Task: estimate the r2SCAN result for Mo13CaP9 [P-6m2].
Answer: energy above the convex hull 20 meV/atom, cohesive energy (E_coh) 5.19 eV/atom, density of states at the Fermi level 0.53 per eV per atom, bare linear specific-heat coefficient γ_b 28.5 mJ/(mol K²) and ρ 7.72 g/cm^3

Task: estimate the r2SCAN result for Sr2MgAl [Fm-3m].
Answer: energy above the convex hull 82 meV/atom, cohesive energy (E_coh) 2.31 eV/atom, density of states at the Fermi level 0.70 per eV per atom, bare linear specific-heat coefficient γ_b 6.56 mJ/(mol K²) and ρ 2.83 g/cm^3

Task: estimate the r2SCAN+rVV10 result for AlPtSe4 [P2/m].
Answer: energy above the convex hull 63 meV/atom, cohesive energy (E_coh) 4.02 eV/atom, density of states at the Fermi level 0.17 per eV per atom, bare linear specific-heat coefficient γ_b 2.40 mJ/(mol K²), ρ 6.85 g/cm^3 and SOC-corrected formation energy -0.570 eV/atom

Q: What does r2SCAN give for Cu2ZrY [P4/mmm]?
A: The energy above the convex hull is 53 meV/atom, the cohesive energy (E_coh) is 4.55 eV/atom, the density of states at the Fermi level is 0.72 per eV per atom, the bare linear specific-heat coefficient γ_b is 6.80 mJ/(mol K²) and the ρ is 6.71 g/cm^3.

Q: What does r2SCAN+rVV10 give for TiSe5 [Cmcm]?
A: The energy above the convex hull is 4 meV/atom, the cohesive energy (E_coh) is 3.72 eV/atom, the density of states at the Fermi level is 0.008 per eV per atom, the bare linear specific-heat coefficient γ_b is 0.108 mJ/(mol K²) and the ρ is 5.03 g/cm^3.

Task: estimate the r2SCAN result for Zn11NiBa [C2/m].
Answer: energy above the convex hull 106 meV/atom, cohesive energy (E_coh) 1.88 eV/atom, density of states at the Fermi level 0.44 per eV per atom, bare linear specific-heat coefficient γ_b 13.7 mJ/(mol K²) and ρ 7.24 g/cm^3

Q: What does r2SCAN give for AlNb2C MAX phase?
A: The energy above the convex hull is 1 meV/atom, the cohesive energy (E_coh) is 6.61 eV/atom, the density of states at the Fermi level is 0.39 per eV per atom, the bare linear specific-heat coefficient γ_b is 3.68 mJ/(mol K²) and the ρ is 6.41 g/cm^3.
Measurements on it find a Sommerfeld coefficient of 6 mJ/(mol K²) (MAX phase, low-temperature heat capacity) and a density of 6.5 g/cm³.

Task: estimate the r2SCAN result for SnAu6Cu2 [C2/m].
Answer: energy above the convex hull 62 meV/atom, cohesive energy (E_coh) 3.51 eV/atom, density of states at the Fermi level 0.29 per eV per atom, bare linear specific-heat coefficient γ_b 6.12 mJ/(mol K²), ρ 15.51 g/cm^3 and SOC-corrected formation energy -0.002 eV/atom

Q: What does r2SCAN+rVV10 give for PtNb2Se4S2 [C2/m]?
A: The energy above the convex hull is 30 meV/atom, the cohesive energy (E_coh) is 4.94 eV/atom, the density of states at the Fermi level is 0.16 per eV per atom, the bare linear specific-heat coefficient γ_b is 3.42 mJ/(mol K²), the ρ is 6.54 g/cm^3 and the SOC-corrected formation energy is -0.863 eV/atom.

Q: What does r2SCAN give for Al3Pt5 [Pbam]?
A: The energy above the convex hull is 0.0 meV/atom, the cohesive energy (E_coh) is 5.86 eV/atom, the density of states at the Fermi level is 0.29 per eV per atom, the bare linear specific-heat coefficient γ_b is 5.52 mJ/(mol K²), the ρ is 15.09 g/cm^3 and the SOC-corrected formation energy is -0.923 eV/atom.
In the lab, it shows a density of 15.342 g/cm³ (X-ray) and a formation enthalpy of -704 kJ/mol (quoted from the de Boer and Pretorius compilations).

Task: estimate the r2SCAN result for Sn3In [P21/m].
Answer: energy above the convex hull 156 meV/atom, cohesive energy (E_coh) 2.89 eV/atom, density of states at the Fermi level 0.46 per eV per atom, bare linear specific-heat coefficient γ_b 4.36 mJ/(mol K²), ρ 6.86 g/cm^3 and SOC-corrected formation energy 0.159 eV/atom

Q: What does r2SCAN give for Nb2RhCu [P4/mmm]?
A: The energy above the convex hull is 66 meV/atom, the cohesive energy (E_coh) is 5.76 eV/atom, the density of states at the Fermi level is 0.71 per eV per atom, the bare linear specific-heat coefficient γ_b is 6.72 mJ/(mol K²) and the ρ is 9.65 g/cm^3.

Task: estimate the r2SCAN result for PtIr2Mg3Y3 [P-62m].
Answer: energy above the convex hull 0.0 meV/atom, cohesive energy (E_coh) 4.97 eV/atom, density of states at the Fermi level 0.59 per eV per atom, bare linear specific-heat coefficient γ_b 12.42 mJ/(mol K²), ρ 8.21 g/cm^3 and SOC-corrected formation energy -0.793 eV/atom

Task: estimate the r2SCAN result for Ga2CuRh4Mn [P4/mmm].
Answer: energy above the convex hull 0.0 meV/atom, cohesive energy (E_coh) 4.87 eV/atom, density of states at the Fermi level 0.55 per eV per atom, bare linear specific-heat coefficient γ_b 10.40 mJ/(mol K²) and ρ 10.42 g/cm^3

Task: estimate the r2SCAN result for Ga6CuBa [P4/mmm].
Answer: energy above the convex hull 2 meV/atom, cohesive energy (E_coh) 3.22 eV/atom, density of states at the Fermi level 0.24 per eV per atom, bare linear specific-heat coefficient γ_b 4.56 mJ/(mol K²) and ρ 6.52 g/cm^3

Task: estimate the r2SCAN result for Ru5CrV4 [P4/mmm].
Answer: energy above the convex hull 37 meV/atom, cohesive energy (E_coh) 5.61 eV/atom, density of states at the Fermi level 0.82 per eV per atom, bare linear specific-heat coefficient γ_b 19.4 mJ/(mol K²) and ρ 9.32 g/cm^3

Q: What does r2SCAN give for Ti4MoGa3 [I4/mmm]?
A: The energy above the convex hull is 43 meV/atom, the cohesive energy (E_coh) is 4.57 eV/atom, the density of states at the Fermi level is 0.58 per eV per atom, the bare linear specific-heat coefficient γ_b is 10.96 mJ/(mol K²) and the ρ is 6.63 g/cm^3.

Task: estimate the r2SCAN result for Ni3Mg2P [P63/mmc].
Answer: energy above the convex hull 0.0 meV/atom, cohesive energy (E_coh) 3.95 eV/atom, density of states at the Fermi level 0.58 per eV per atom, bare linear specific-heat coefficient γ_b 8.16 mJ/(mol K²) and ρ 5.61 g/cm^3

Q: What does r2SCAN give for Mg5Au4Bi [P4/mmm]?
A: The energy above the convex hull is 39 meV/atom, the cohesive energy (E_coh) is 2.96 eV/atom, the density of states at the Fermi level is 0.31 per eV per atom, the bare linear specific-heat coefficient γ_b is 7.4 mJ/(mol K²), the ρ is 9.60 g/cm^3 and the SOC-corrected formation energy is -0.503 eV/atom.

Task: estimate the r2SCAN result for YPdGa2Al4 [P4/mmm].
Answer: energy above the convex hull 0.0 meV/atom, cohesive energy (E_coh) 4.12 eV/atom, density of states at the Fermi level 0.18 per eV per atom, bare linear specific-heat coefficient γ_b 3.36 mJ/(mol K²) and ρ 5.08 g/cm^3

Task: estimate the r2SCAN+U+rVV10 result for Mn2K3I8 [R-3m].
Answer: energy above the convex hull 111 meV/atom, density of states at the Fermi level 0.53 per eV per atom, bare linear specific-heat coefficient γ_b 16.2 mJ/(mol K²), ρ 3.73 g/cm^3 and SOC-corrected formation energy -1.058 eV/atom

Task: estimate the r2SCAN result for ordered ScSe0.8S0.2 [Immm].
Answer: energy above the convex hull 50 meV/atom, cohesive energy (E_coh) 5.18 eV/atom, density of states at the Fermi level 0.60 per eV per atom, bare linear specific-heat coefficient γ_b 2.82 mJ/(mol K²) and ρ 4.80 g/cm^3

Q: What does r2SCAN give for Fe4NbTi3 [P4/mmm]?
A: The energy above the convex hull is 58 meV/atom, the cohesive energy (E_coh) is 5.03 eV/atom, the density of states at the Fermi level is 0.68 per eV per atom, the bare linear specific-heat coefficient γ_b is 12.80 mJ/(mol K²) and the ρ is 6.90 g/cm^3.

Task: estimate the r2SCAN result for CoNbB [Pnma].
Answer: energy above the convex hull 47 meV/atom, cohesive energy (E_coh) 6.30 eV/atom, density of states at the Fermi level 0.67 per eV per atom, bare linear specific-heat coefficient γ_b 4.77 mJ/(mol K²) and ρ 8.30 g/cm^3